- sodalite-type Al6Ca4O13: r2SCAN meta-GGA (remark: signs depend on the cell's orientation) piezoelectric constant d14 8.5 pC/N
- tetragonal PtRh5Mg2B2 in P4/mbm: r2SCAN meta-GGA principal EFG component Vzz at the Mg site -0.38 ×10²¹ V/m², η of the EFG at Mg 0.90, modulus of the magnesium nuclear quadrupole coupling e²Qq/h 1.81 MHz, frequency of the uppermost Mg NQR line 0.486 MHz, principal EFG component Vzz at the B site 0.53 ×10²¹ V/m², η of the EFG at B 0.57
- hexagonal-diamond Ge in P6_3/mmc: HSE06 hybrid DFT calculated Eg 0.4 eV
- hexagonal molybdenum ditelluride (0001) with an orthorhombic Sr2PdO3(001) overlayer: r2SCAN+rVV10 with HSE06 band edges VBO (Sr2PdO3 − MoTe2) 0.16 eV, CBO (Sr2PdO3 − MoTe2) 0.99 eV
- MgMnCr4Se8 in F-43m: r2SCAN and HSE06 highest LO frequency of the IR-active modes 312 cm^-1
- rhombohedral ZnYPO in R-3m, electrons as charge carriers: HSE06 + spin-orbit coupling Seebeck coefficient at 300 K and a carrier concentration of 1e+18 cm⁻³ -562 uV/K, Seebeck coefficient at 300 K and a carrier concentration of 1e+19 cm⁻³ -371 uV/K, Seebeck coefficient at 300 K and a carrier concentration of 1e+20 cm⁻³ -207 uV/K, Seebeck coefficient at 300 K and a carrier concentration of 1e+21 cm⁻³ -69 uV/K
- orthorhombic scandium(III) sulfide (001) on trigonal hafnium diselenide (0001): r2SCAN+rVV10 work of separation 0.318 J/m², minimum interfacial distance 3.03 Å, dipole-induced potential shift at the interface 0.404 eV
- orthorhombic HgCaSrAs2 in Cmc2_1: r2SCAN+rVV10 E_above_hull 0.0 meV/atom, atomization energy per atom 3.29 eV per atom, density 6.07 g/cm^3, SOC-corrected formation energy -1.098 eV per atom
- monoclinic CoAgLiCl6 in C2/c: r2SCAN+U Co–Cl nearest-neighbor distance 2.27 Å, Li–Cl nearest-neighbor distance 2.44 Å, Ag–Cl nearest-neighbor distance 2.45 Å
- tetragonal InBa5 in P4/mmm: r2SCAN meta-GGA density of states at the Fermi level 0.46 per eV per atom
- orthorhombic AgMgCa in Pnma: r2SCAN meta-GGA principal EFG component Vzz at the Ca site 1.12 ×10²¹ V/m², η of the EFG at Ca 0.33, modulus of the calcium nuclear quadrupole coupling e²Qq/h 1.11 MHz, frequency of the uppermost Ca NQR line 0.234 MHz, principal EFG component Vzz at the Mg site -0.48 ×10²¹ V/m², η of the EFG at Mg 0.05
- rhombohedral PtSe2 in R-3m, 2D sheet, 5 layers: rVV10 WF 5.0 eV
- 2H-CrS2, neutral V_Cr, 24-atom cell: DD-RSH-CAM (remark: doubtful: the moment doesn't fit the electron count, so bands are partly filled on this k-mesh) calculated gap between the highest occupied and lowest unoccupied levels 0.000 eV, M_tot per cell 3.5 μB, largest local magnetic moment (spin contribution) 2.907 μB
- Na3CuF6 in R-3: r2SCAN+U mean atomic volume 12 A^3/atom
- bismuth oxide (010) (bismite type) with a copper(001) overlayer: r2SCAN+rVV10 with HSE06 band edges Schottky barrier Φn 1.20 eV
- CsLiZnSe2 in I-4m2: WC directionally averaged hole effective mass (harmonic mean) 0.527 m_e
- rhombohedral Ti4YLa3O14 in R-3m: r2SCAN meta-GGA principal EFG component Vzz at the La site -18.0 ×10²¹ V/m², η of the EFG at La 0.11, modulus of the lanthanum nuclear quadrupole coupling e²Qq/h 89.8 MHz, frequency of the uppermost La NQR line 19.2 MHz, principal EFG component Vzz at the Y site -20.2 ×10²¹ V/m², η of the EFG at Y 0.00
- orthorhombic Zr6PdN4 in Cmcm: r2SCAN meta-GGA average volume of palladium atoms by Bader partitioning 25.9 Å³, average volume of zirconium atoms by Bader partitioning 13.4 Å³, average volume of nitrogen atoms by Bader partitioning 12.9 Å³
- α-LaB3O6, N_O, site 8f at 0.11 0.11 0.72: r2SCAN with HSE06 band edges unpaired-electron count n_unp at a net charge of +2 1, unpaired-electron count n_unp at a net charge of +1 0.00, unpaired-electron count n_unp at a net charge of 0 1, unpaired-electron count n_unp at a net charge of -1 0.00
- triclinic TiCuF6(001) surface in P-1, terminated by half a plane of Cu over 3 F, from the bulk band edges: HSE06 hybrid DFT E_vac − E_CBM 5.9 eV
- monoclinic Cd2OS(010) surface in Cm, 9.7 Å film: HISS calculated Eg 2.5 eV
- monoclinic PtMn2Se6 in C2/m, at 600 K: r2SCAN+rVV10 median heat-carrier MFP 35 nm, median group speed of heat-conducting phonon modes 2.1 km/s, median τph (heat carriers) 15 ps
- monoclinic C10H21ClN2O in P2_1: r2SCAN+rVV10 shifted to the HSE06 gap energy at which direct absorption first reaches 1 per micrometre 4.03 eV, calculated absorption threshold measured from the band-gap energy 0.00 eV, energy at which direct absorption first reaches 10 per micrometre 4.03 eV, α at 589 nm (direct transitions only) 0.00 per μm, ideal solar cell efficiency for a 0.5 μm thick absorber with direct absorption only 0.0 %
- CoPtSe4 in P2/m, sheet, 1 layer: DFT (PBEsol) calculated Eg 0.0 eV
- trigonal Ta2C in P-31m: HSE06 hybrid DFT mean atomic volume 14 A^3/atom; vs measured: Ta2C (P-3m1): volume 13.77 Å³/atom (293 K, diffraction)
- rhombohedral Ti3PdS6 in R-3: r2SCAN meta-GGA mean atomic volume 18 A^3/atom
- trigonal Bi4GeS7 in P-3m1: r2SCAN shifted to the HSE06 gap + spin-orbit coupling calculated absorption threshold measured from the band-gap energy 0.18 eV, energy at which direct absorption first reaches 10 per micrometre 1.54 eV, α at 589 nm (direct transitions only) 29 per μm, ideal solar cell efficiency for a 0.5 μm thick absorber with direct absorption only 20.8 %
- orthorhombic Zn2Hg2CdS5 in Imm2: HSE06 hybrid DFT calculated Eg 1.5 eV
- SrCuSbOSe2 in P21/m, electrons: HSE06 + spin-orbit coupling Seebeck coefficient at 300 K and a carrier concentration of 1e+18 cm⁻³ -524 uV/K, Seebeck coefficient at 300 K and a carrier concentration of 1e+19 cm⁻³ -327 uV/K, Seebeck coefficient at 300 K and a carrier concentration of 1e+20 cm⁻³ -140 uV/K, Seebeck coefficient at 300 K and a carrier concentration of 1e+21 cm⁻³ -24 uV/K
- hexagonal RuB in P-6m2, at 600 K: r2SCAN meta-GGA (remark: metallic, and in good metals electrons carry most of the heat; by r2SCAN, their part is 110 W/(m K) at 300 K; the lattice part leaves out scattering by electrons, so may be too high) lattice contribution to the thermal conductivity parallel to a 34 W/m·K, b-direction phonon thermal conductivity kph 34 W/m·K, κL,c 51 W/m·K
- Zn on amorphous HfO2: r2SCAN with HSE06 band edges (remark: a learned potential made the glass; doubtful) Schottky barrier Φp 4.001 eV
- TaMnGe in P-62m, (10-10) surface, ending in half a plane of Mn over TaMnGe and, on the other side, ending in half a plane of Mn over Ge: r2SCAN meta-GGA averaged surface energy E_surf 2.20 J/m², mean tensile surface stress τ (in-plane average) 1.9 N/m